| Element | First ionization potential (kJ/mol) |
|---|---|
| tantalum | 728 |
| tungsten | 759 |
| rhenium | 756 |
| osmium | 814 |
| iridium | 865 |
| platinum | 864 |